First-principles data

SrZnOTe in P6$_{3}$mc | r2SCAN meta-GGA | volume 23.5 Å³/atom
ThCr2Si2-type SrCo$_{2}$Si$_{2}$, ε$_{biax}$ = -1% in the (001) plane | r2SCAN meta-GGA | volume 16.5 Å³/atom
Ge₄SSeTe₂ in R3m, #160, at 4.5 GPa | r2SCAN meta-GGA | volume 22.5 Å³/atom
CaTa$_{2}$O$_{6}$ in Pmc2$_{1}$ | r2SCAN meta-GGA | volume 12.9 Å³/atom [observed: CaTa2O6 (Pnma): volume = 12.41 Å³/atom (diffraction)]
Dy$_{3}$CuSiS$_{7}$ in P6$_{3}$ | r2SCAN meta-GGA | volume 20.0 Å³/atom
Na$_{2}$SrThBr$_{8}$ in P2/m | r2SCAN+rVV10 | volume 34.3 Å³/atom
NbV3Ru6 in P21/m | r2SCAN meta-GGA | volume 13.9 Å³/atom
trirutile ZnTa$_{2}$O$_{6}$ | HSE06 hybrid DFT | volume 11.5 Å³/atom [observed: ZnTa2O6 (Pbcn): volume = 11.32 Å³/atom (diffraction)]